Calculated properties

Within PBEsol, hexagonal molybdenum monophosphide (under uniaxial strain of -0.8% in the [0001] direction) is found to have a mean atomic volume of 14.1 A^3/atom. In the lab, unstrained MoP (P-6m2) shows a volume of 14.35 Å³/atom (diffraction).